Task: estimate the r2SCAN+rVV10 result for C23H24Cl2CoN5O2P (space group P1).
Answer: net magnetic moment μ 0.05 μ_B/atom

Q: What does r2SCAN+rVV10 give for Rb2Pa2NpSe6 (space group C2/m)?
A: The net magnetic moment μ is 0.00 μ_B/atom.

Task: estimate the r2SCAN+U result for Ba8V7O22 (space group C2/m).
Answer: net magnetic moment μ 0.19 μ_B/atom

Q: What does HSE06 give for Ca4RuO6 (space group R-3c) (uniaxially strained by -0.8% along [0001])?
A: The net magnetic moment μ is 0.18 μ_B/atom.

Q: What does r2SCAN+rVV10 give for LiCrP2S6 (space group C2/c)?
A: The net magnetic moment μ is 0.00 μ_B/atom.

Q: What does r2SCAN give for CoZn (space group P4/mmm) (remark: the magnetic order is undecided)?
A: The net magnetic moment μ is 0.69 μ_B/atom.

Q: What does LAK give for BaCrNiAs2 (space group I-4m2) (under an applied pressure of 16 GPa) (remark: doubtful)?
A: The net magnetic moment μ is 0.40 μ_B/atom.

Q: What does r2SCAN give for CaCrNiAs2 (space group I-4m2)?
A: The net magnetic moment μ is 0.40 μ_B/atom.

Q: What does r2SCAN+rVV10 give for Ba8Bi4O3 (space group I4/mmm)?
A: The net magnetic moment μ is 0.00 μ_B/atom.

Q: What does r2SCAN give for ZrNiGa (space group P-62m)?
A: The net magnetic moment μ is 0.00 μ_B/atom.

Task: estimate the SOGGA result for FePtPdCo (space group I-4m2).
Answer: net magnetic moment μ 1.38 μ_B/atom

Task: estimate the r2SCAN result for NaOs2F11 (space group I4/mcm).
Answer: net magnetic moment μ 0.00 μ_B/atom

Task: estimate the r2SCAN+U result for Cu3MgCo4O12 (space group Im-3).
Answer: net magnetic moment μ 0.02 μ_B/atom

Q: What does B3LYP give for scheelite-type BaMoO4 (space group I41/a)?
A: The net magnetic moment μ is 0.00 μ_B/atom.

Task: estimate the r2SCAN+rVV10 result for zinc arsenide (space group P42/nmc).
Answer: net magnetic moment μ 0.00 μ_B/atom

Task: estimate the r2SCAN result for Ta3Nb3Ir22 (space group R3).
Answer: net magnetic moment μ 0.00 μ_B/atom

Task: estimate the r2SCAN+rVV10 result for Cs5TcO4Cl2 (space group Amm2).
Answer: net magnetic moment μ 0.00 μ_B/atom

Task: estimate the r2SCAN+U result for NaCeTi2O6 (space group Pmn21).
Answer: net magnetic moment μ 0.00 μ_B/atom

Task: estimate the r2SCAN result for PuClF (space group P-6m2).
Answer: net magnetic moment μ 0.00 μ_B/atom

Task: estimate the PBEsol result for Co4NiCu3 (space group R-3m) (at 5 GPa).
Answer: net magnetic moment μ 0.85 μ_B/atom

Task: estimate the r2SCAN result for Cs2LiHg3F12 (space group R-3).
Answer: net magnetic moment μ 0.00 μ_B/atom

Q: What does r2SCAN give for Sr5MgAl2(BO3)6 (space group R-3)?
A: The net magnetic moment μ is 0.00 μ_B/atom.

Task: estimate the r2SCAN result for Ba8MnGe (space group P4/nmm).
Answer: net magnetic moment μ 0.01 μ_B/atom

Task: estimate the r2SCAN+U result for Rb16CoFe15F48 (space group Fmmm).
Answer: net magnetic moment μ 0.01 μ_B/atom

Q: What does TASK give for MnPd2PtO6 (space group Cmmm) (+0.75% biaxial strain parallel to (001))?
A: The net magnetic moment μ is 0.47 μ_B/atom.

Q: What does r2SCAN+U give for Li4Ni2(HPO4)3(PO4) (space group P1)?
A: The net magnetic moment μ is 0.00 μ_B/atom.

Measurements on unstrained Fe3Sn (P63/mmc) find a saturation moment per atom of 1.7 μB (single crystal, 2 K, SQUID magnetometry).
Q: What does HSE06 give for hexagonal Fe3Sn (uniaxially strained by -1% along [1-100])?
A: The net magnetic moment μ is 2.16 μ_B/atom.

Q: What does r2SCAN give for Hf3Co2Zn (space group P4/mmm)?
A: The net magnetic moment μ is 0.00 μ_B/atom.

Q: What does r2SCAN give for BaPtPbH2 (space group P63/mmc)?
A: The net magnetic moment μ is 0.13 μ_B/atom.

Task: estimate the r2SCAN result for Ca2MnPd3Sb4 (space group P-4m2).
Answer: net magnetic moment μ 0.39 μ_B/atom

Task: estimate the PBE0 result for Y7AlSi8O28 (space group C2).
Answer: net magnetic moment μ 0.00 μ_B/atom

Q: What does r2SCAN+U give for VBO4 (space group C2221)?
A: The net magnetic moment μ is 0.00 μ_B/atom.